Calculated properties

[DFT-r2SCAN] Sr5Ag2O8 (I4/mmm): theoretical band gap = 1.17 eV
[DFT-HSE06] InGa3O6 (Cm): theoretical band gap = 3.35 eV; vs experiment: (In0.25Ga0.75)2O3 (alloy): band gap 4.55 eV (PLD film)
[PBEsol+DMFT] Co4Si (I4/m), -0.5% uniaxial strain along [001]: theoretical band gap = 0.00 eV
[DFT-HSE06] Al10Si2O19 (Pm): theoretical band gap = 5.79 eV
[DFT-HSE06] V8Pd (I4/mmm): theoretical band gap = 0.00 eV
[HSE06+D3(BJ)] NiTe (nickel(II) telluride) (R-3m), +2% uniaxial strain along [1-100], other dimensions held: theoretical band gap = 0.00 eV
[DFT-r2SCAN] Sc2CoAl4Ge2 (I4/mmm): theoretical band gap = 0.00 eV
[DFT-HSE06] GaCrF4 (C2/c): theoretical band gap = 2.65 eV
[HISS] (1 0 0) Ag4Cu3 surface (I4mm), 5.6 Å film: theoretical band gap = 0.00 eV
[HISS] Ta5Si (R-3m): theoretical band gap = 0.00 eV
[DFT-HSE06] (1 1 0) WVO4 surface (I4_1md), 9.4 Å film (remark: doubtful): theoretical band gap = 0.92 eV
[HISS] In3Ga5Se5S3 (P3m1): theoretical band gap = 2.03 eV
[DFT-HSE06] Mn2Fe3Nb(PO4)6 (R3): theoretical band gap = 3.42 eV
[DFT-HSE06] Mn3Pd5 (P2/m): theoretical band gap = 0.00 eV
[DFT-HSE06] PaSBr3 (C2/m): theoretical band gap = 2.64 eV
[DFT-HSE06] La2SiO5 (lanthanum oxyorthosilicate) (P2_1/c): theoretical band gap = 6.23 eV; vs experiment: optical gap 4.94 eV (undoped, indirect-allowed Tauc plot, diffuse reflectance)
[r²SCAN+rVV10] YAl3S6 (Cc): theoretical band gap = 2.82 eV
[DFT-r2SCAN] Y7Zn2Te2 (Imm2): theoretical band gap = 0.00 eV
[DFT-HSE06] Ba3Nb1.5As0.5O8 (R-3m), randomly substituted solid solution: theoretical band gap = 6.24 eV
[DD-RSH-CAM] WSSe (P3m1), P3m1 order with 33% unlike pairs: theoretical band gap = 1.32 eV; vs experiment: WSSe (R3m): optical gap 1.84 eV (film, 1 layer, photoluminescence band centre)
[an optimally tuned hybrid with spin-orbit coupling] X2-yttrium orthosilicate (C2/c): theoretical band gap = 7.65 eV; vs experiment: optical gap 6.69 eV (8 K)
[DD-RSH-CAM] Mg2NH (R-3m): theoretical band gap = 2.76 eV
[r²SCAN+rVV10] UP2Se6 (P4_2/m): theoretical band gap = 0.63 eV
[DFT-PBEsol] wurtzite SiGe (P63mc), at 4 GPa: theoretical band gap = 0.27 eV; vs experiment: Si0.5Ge0.5 (alloy, amorphous): optical gap 1.43 eV (film, hydrogenated a-Si,Ge:H, about 50 at.% Ge, magnetron sputtered, Tauc plot)
[DFT-r2SCAN] TiMnSi4 (P2): theoretical band gap = 0.00 eV
[GW (G0W0@r²SCAN)] ramsdellite titanium dioxide: theoretical band gap = 4.22 eV; vs experiment: TiO2 (anatase, I41/amd): band gap 3.2 eV (bulk value)
[DFT-HSE06] Sc6Bi2PS3 (C2/m): theoretical band gap = 0.00 eV
[DFT-HSE06] K2ScRuO6 (Amm2), on the lattice of K2TiRuO6: theoretical band gap = 0.00 eV
[DFT-PBEsol] MnFe2NiAl2 (Amm2): theoretical band gap = 0.00 eV
[DFT-HSE06] InGaPAs (Pmm2), -0.8% biaxial strain in the (001) plane: theoretical band gap = 1.16 eV
[vdW-DF3-opt2] Pb3BiV3O12 (Cc): theoretical band gap = 2.57 eV
[DFT-HSE06] Na24Er7ScBr48 (P-1) (remark: 4f levels left out): theoretical band gap = 4.74 eV